Simulation summary

Co<sub>5</sub>Cu (space group P-6m2, No. 187)
functional: PBEsol
computed band gap: 0.00 eV

B20 RuGe (space group P2<sub>1</sub>3, No. 198)
functional: HSEsol
computed band gap: 0.62 eV
expt.: band gap = 0.15 eV (B20 cubic, ceramic, electrical resistivity)

Sr<sub>3</sub>ReO<sub>6</sub> (space group P2<sub>1</sub>/c, No. 14)
functional: HSE06
computed band gap: 0.96 eV

Y<sub>2</sub>Co<sub>2</sub>Ga (space group Immm, No. 71)
functional: PBEsol+DMFT
computed band gap: 0.00 eV

Nb4H3S8 (space group P-6m2)
functional: HSE06
computed band gap: 0.65 eV

Ca<sub>5</sub>Rh<sub>14</sub>B<sub>10</sub> (space group Fmmm, No. 69)
functional: r2SCAN
computed band gap: 0.00 eV

AgGa<sub>7</sub>Al<sub>8</sub>Sb<sub>16</sub> (space group P1, No. 1)
functional: HSEsol
computed band gap: 0.00 eV

LuCoH<sub>3</sub> (space group Cmcm, No. 63), (1 0 0) facet, 5.3 Å film
functional: r²SCAN+rVV10
computed band gap: 0.00 eV

Au5InTe (space group P4/mmm)
functional: r2SCAN
computed band gap: 0.00 eV

trigonal selenium (space group P3<sub>1</sub>21, No. 152), -3% biaxial strain in the (10-10) plane
functional: HSE06+D3(BJ)
computed band gap: 1.61 eV
expt.: unstrained Se (P3121): band gap = 1.85 eV

CsCaMnCl<sub>6</sub> (space group C2, No. 5), (1 0 0) facet, 13.8 Å film
functional: LDA
computed band gap: 0.46 eV

LiBa<sub>2</sub>Al(CN<sub>2</sub>)<sub>4</sub> (space group P2<sub>1</sub>2<sub>1</sub>2<sub>1</sub>, No. 19)
functional: HSE06
computed band gap: 5.44 eV

Pb<sub>3</sub>CrO<sub>6</sub> (space group Cmc2<sub>1</sub>, No. 36)
functional: HSE06
computed band gap: 2.25 eV

In<sub>4</sub>NAs<sub>3</sub> (space group P3m1, No. 156)
functional: PBEsol
computed band gap: 0.00 eV

Na<sub>3</sub>TeH (space group Pm-3m, No. 221)
functional: HSE12
computed band gap: 3.82 eV

K<sub>2</sub>Au<sub>4</sub>AsP (space group P1, No. 1)
functional: vdW-DF-cx
computed band gap: 0.52 eV

Ga<sub>5</sub>N<sub>4</sub>Sb (space group R3m, No. 160), +0.5% biaxial strain in the (0001) plane
functional: rev-vdW-DF2
computed band gap: 0.00 eV

Ag3Ni3TeO8 (space group C2/m)
functional: HSE06
computed band gap: 0.00 eV

SrLa<sub>5</sub> (space group P4/mmm, No. 123)
functional: r2SCAN
computed band gap: 0.00 eV

VWTaRu (space group F-43m, No. 216)
functional: r2SCAN
computed band gap: 0.00 eV

Sr<sub>2</sub>ScWO<sub>6</sub> (space group P-1, No. 2)
functional: HSE06
computed band gap: 0.97 eV

Ti<sub>2</sub>W<sub>5</sub> (space group Fmmm, No. 69), -1.5% biaxial strain in the (001) plane
functional: PBEsol
computed band gap: 0.00 eV

HP1-SiS2 (space group P21/c), -2.4% uniaxial strain along [001]
functional: HSE06+D3
computed band gap: 4.32 eV

HfTiPd<sub>2</sub>W<sub>2</sub> (space group Imm2, No. 44), +0.75% uniaxial strain along [010]
functional: SCAN
computed band gap: 0.00 eV